Computed values

formula, space group, system, theory, computed band gap [eV], experiment
Ag2ZnGeS4, I-42m, -, hybrid DFT (HSE06), 1.73, band gap 2.5 eV (tetragonal)
ScGaN2, Pna21, -, DD-r2SCANH with spin-orbit coupling, 4.92, -
Sn3Se4Te2, P-3m1, -, optB88-vdW, 0.00, -
VBr2, "R-3m, #166", -, hybrid DFT (HSE06), 4.01, -
KZnPO4, "Pna21, #33", -, hybrid DFT (HSE06), 6.04, -
Fe2NiTe2, "Ibam, #72", "2D slab, number of layers: 1", r2SCAN+D3(BJ), 0.00, -
La2NiGaSe5, "Cmc21, #36", -, DFT (r2SCAN), 0.28, -
Rh3CuAl4, "P4/mmm, #123", -, DFT (r2SCAN), 0.00, -
GdOCl, "P4/nmm, #129", "+3% strain along [001], no Poisson relaxation", hybrid DFT (HSE06), 6.08, -
KCe2Se3, P63/mmc, -, hybrid DFT (HSE06), 0.00, -
AgCu, "R-3m, #166", -, vdW-DF-cx, 0.00, -
C2H6N4NaO4P, "C2/c, #15", -, hybrid DFT (HSE06), 6.47, -
Tl4Ta2S11, "P-1, #2", -, HSEsol, 2.13, -
TiCu4As2P2, "R-3m, #166", -, r2SCAN+rVV10, 0.00, -
CuInSnS4, Imma, -, hybrid DFT (HSE06), 1.33, "CuInSnS4 (alloy, Fd-3m): band gap 1.58 eV (80 K, photoluminescence)"
YPt2Pb, "P63/mmc, #194", -, DFT (r2SCAN), 0.00, -
Al2CS, "I-42d, #122", -, hybrid DFT (HSE06), 2.52, -
In2GaNAs2, Imm2, -, hybrid DFT (HSE06), 0.00, -
CsZnAmTe3, "Cmcm, #63", -, hybrid DFT (HSE06), 0.36, -
VSe2, "P-3m1, #164", -, rev-vdW-DF2, 0.00, -
Cs2NaH, "R-3m, #166", -, hybrid DFT (HSE06), 0.00, -
MgZrIrGa, F-43m, -, vdW-DF, 0.82, -
Nb5MoCo4, "P4/mmm, #123", -, SOGGA, 0.00, -
wurtzstannite Cu2CdGeS4, -, using the r²SCAN-relaxed structure, r2SCAN0, 2.57, "band gap 2.0 eV (wurtz-stannite, 300 K, average or recommended value)"
Pb3EuCl8, "R-3m, #166", -, hybrid DFT (HSE06), 1.11, -
orthorhombic LiGaSe2, -, -, hybrid DFT (HSE06), 3.21, "band gap 3.65 eV (single crystal, 298 K)"
KSnSb, "P63mc, #186", -, GW (G0W0@PBE), 0.41, "band gap 0.54 eV (powder, diffuse reflectance)"
InSeCl, "P21/c, #14", -, r2SCAN+rVV10, 2.40, -
InAlSb2, "P-4m2, #115", -, an optimally tuned hybrid with spin-orbit coupling, 1.09, -
Zn2TiO4, C2/m, -, DFT (PBEsol), 2.30, "Zn2TiO4 (cubic inverse spinel, Fd-3m): optical gap 3.56 eV (direct Tauc plot, phase assigned within multiphase powder, diffuse reflectance Tauc plot)"
Ba2Mn2TiSi2O9(PO4), P-1, -, hybrid DFT (HSE06), 1.60, -
BiMg30NiO32, Pmmm, -, hybrid DFT (HSE06), 2.06, -